Computed values

formula, symmetry, measured, theory, remark, result
CrBi2Na3Se6, C2/m, -, HSE06, -, computed minimum direct band gap 1.50 eV; computed E_gap with SO coupling 1.35 eV
NaReO4 (sodium rhenate(VII)), P-1, NaReO4 (I41/a): density = 5.39 g/cm³ (298 K), r2SCANh, -, computed minimum direct band gap 5.82 eV; D_calc 4.30 g cm⁻³; energy above the convex hull of competing phases 12 meV atom⁻¹
K2OsF6, P-3m1, -, r2SCAN, -, computed minimum direct band gap 0.77 eV; computed E_gap with SO coupling 0.34 eV
Sc2OSe2, Pnma, -, HSE06, -, computed minimum direct band gap 2.37 eV; D_calc 4.45 g cm⁻³; energy above the convex hull of competing phases 32 meV atom⁻¹
NiCuBaF7, C2, -, HSE06, -, computed minimum direct band gap 1.93 eV
MoYN3, Pmc2_1, -, r2SCAN, -, computed minimum direct band gap 1.86 eV
Er2DySmN4, P2/m, -, HSE06, 4f levels left out, computed minimum direct band gap 0.80 eV
TlGaO2, Ima2, -, HSE06, -, computed minimum direct band gap 3.39 eV
C7H12INO, P-1, -, HSE06, -, computed minimum direct band gap 4.57 eV; computed E_gap with SO coupling 4.38 eV; computed minimum direct band gap with spin-orbit coupling 4.38 eV
GaZn3AgSe5, P1, -, HSE06, -, computed minimum direct band gap 1.96 eV; computed E_gap with SO coupling 1.86 eV
Sr4AsPCl2, P2/m, -, HSE06, -, computed minimum direct band gap 2.02 eV; computed E_gap with SO coupling 1.99 eV
ordered Cd0.5Zn0.5Se, P-4m2, "Cd0.5Zn0.5Se (alloy, F-43m): band gap = 2.1 eV (experimental value quoted from Adachi's 2009 compilation)", HSE06, -, computed minimum direct band gap 1.84 eV; computed E_gap with SO coupling 1.70 eV; computed minimum direct band gap with spin-orbit coupling 1.70 eV
Ca3Cr2Si3O12, Ia-3d, -, r2SCAN+U, -, computed minimum direct band gap 3.76 eV
C12H20ClN5, P-1, -, HSE06, -, computed minimum direct band gap 4.93 eV; computed E_gap with SO coupling 4.93 eV
Mo2Se5, P1, -, r2SCAN+rVV10, -, computed minimum direct band gap 1.08 eV
SnHgRb2Te4, I-42m, -, HSE06, -, computed minimum direct band gap 1.58 eV; computed E_gap with SO coupling 0.99 eV
NaAgSnCl6, P-31c, -, HSE06, -, computed minimum direct band gap 2.85 eV; computed E_gap with SO coupling 2.83 eV; computed minimum direct band gap with spin-orbit coupling 2.83 eV
VInLiCl6, P-31c, -, HSE06, -, computed minimum direct band gap 2.98 eV
ThGeO4, I41/a, -, HSE06, -, computed minimum direct band gap 6.02 eV
β-NaFeO2-type lithium indium disulfide, -, band gap = 3.57 eV (298 K), HSE06, -, computed minimum direct band gap 3.35 eV
Cr3Sr2O8, P-1, -, GW (G0W0 from r2SCAN), -, computed minimum direct band gap 1.07 eV; computed E_gap with SO coupling 1.05 eV; separation of the spin-resolved valence band edges Ev↑ and Ev↓ 1.88 eV; magnitude of the conduction-band-edge exchange splitting 1.50 eV; renormalisation factor Z at the valence-band maximum 0.64; quasi-particle pole strength at the conduction band bottom 0.65
RbCeCoO4, P21/m, -, r2SCAN+U, -, computed minimum direct band gap 1.88 eV
Ta2SrRaO7, Immm, -, HSE06, -, computed minimum direct band gap 4.18 eV; computed E_gap with SO coupling 3.72 eV; computed minimum direct band gap with spin-orbit coupling 4.16 eV
B2 thallium monochloride, -, "smallest direct gap = 3.41 eV (CsCl structure, 4.2 K, X6+ to X6-)", "HSE06, corrected for spin-orbit coupling", -, computed minimum direct band gap 2.77 eV